crystal	space group	experimental value	functional	result
pyrochlore Y2Ge2O7	Fd-3m	-	r²SCAN	electronic permittivity 4.08; lowest optical vibration at Γ 84 cm⁻¹; highest vibration at Γ, with the longitudinal shift 753 cm⁻¹
Na₃Ir(NO₂)₆	R-3m	-	HSE	electronic permittivity 2.67; refractive index 1.64; birefringence 0.124; reflectance below the gap 0.058; electronic polarisability 22.9 Å³ per formula unit
Ba₂Ni(OH)₆	P2₁/c	-	r²SCAN+U and HSE06	electronic permittivity 3.01; ionic permittivity 9.07; refractive index 1.73; birefringence 0.012; reflectance below the gap 0.072; electronic polarisability 15.2 Å³ per formula unit
NaAs	P21/c	-	r²SCAN	electronic permittivity 8.54; ionic permittivity 4.49; refractive index 2.92; birefringence 0.569; reflectance below the gap 0.240; electronic polarisability 7.99 Å³ per formula unit
Bi₂Sn₃Te₆	R-3m	-	r²SCAN and r²SCAN+rVV10	electronic permittivity 36.2; ionic permittivity 255; refractive index 6.01; birefringence 0.950; reflectance below the gap 0.511; electronic polarisability 80.3 Å³ per formula unit
orthorhombic KClO₄	-	-	PBE+D3	electronic permittivity 2.24
jervisite (NaScSi₂O₆)	-	refractive index = 1.683 (at 589 nm, least principal value, optical measurement)	HSE	electronic permittivity 2.84; refractive index 1.69; birefringence 0.023; reflectance below the gap 0.065; electronic polarisability 10.3 Å³ per formula unit
PbC₄NH₅S₂	P-1	-	HSE	electronic permittivity 4.35; refractive index 2.09; birefringence 0.446; reflectance below the gap 0.124; electronic polarisability 21.5 Å³ per formula unit
WMoSe₄	P-3m1	-	HSE	electronic permittivity 11.9; refractive index 3.45; birefringence 1.340; reflectance below the gap 0.304; electronic polarisability 23.2 Å³ per formula unit
RbGeI₃	P2₁2₁2₁	-	r²SCAN and r²SCAN+rVV10	electronic permittivity 5.20; ionic permittivity 18.9; refractive index 2.28; birefringence 0.237; reflectance below the gap 0.152; electronic polarisability 26.6 Å³ per formula unit
Al4V2O9	P-3c1	-	HSE	electronic permittivity 3.73; refractive index 1.93; birefringence 0.047; reflectance below the gap 0.101; electronic polarisability 15.5 Å³ per formula unit
LaEr₃S₆	P2₁/m	-	HSE	electronic permittivity 5.97; refractive index 2.44; birefringence 0.036; reflectance below the gap 0.176; electronic polarisability 35.0 Å³ per formula unit